Computed values

According to LDA, Ca₄Cs₂KRbSb₄ (space group I4mm) has a low-frequency dielectric constant of 12.0. At the r2SCAN level, F₅YZn (space group C2/c) shows a low-frequency dielectric constant of 8.1. At the r2SCANh level, PaTe₄Y (space group R3̄m) shows a low-frequency dielectric constant of 25.5. At the r2SCAN+U and HSE06 level, V₂O₃ (vanadium sesquioxide) (space group P1̄) shows a low-frequency dielectric constant of 15.1. According to PBEsol, Sr2ScIn3O8 (space group Cm) has a low-frequency dielectric constant of 20.0. According to PBEsol, K₂SSbScTe₃ (space group Pm) has a low-frequency dielectric constant of 21.6. At the r2SCAN+rVV10 and HSE06 level, Cl₅Cs₂IrO (space group Cmcm) shows a low-frequency dielectric constant of 6.0. According to r2SCAN, B₃InO₆ (space group C2) has a low-frequency dielectric constant of 5.4. At the r2SCAN and HSE06 level, GdScO₃ (gadolinium scandate) (space group R3̄) shows a low-frequency dielectric constant of 18.3. Experimentally, GdScO3 (Pnma) has a static permittivity of 23.8 (capacitance at room temperature). At the r2SCAN level, CsIrTe₂ (space group R3̄m) (+2.25% axial strain along [0001] at fixed cross-section) shows a low-frequency dielectric constant of 13.7. At the r2SCAN level, BaO₂ (barium peroxide) (space group Pnma) shows a low-frequency dielectric constant of 16.1. Measurements on BaO2 (I4/mmm) find a static permittivity of 10.7 (298 K, at 2 MHz). According to r2SCAN, Ba3SrN2F2 (space group Cm) has a low-frequency dielectric constant of 45.5.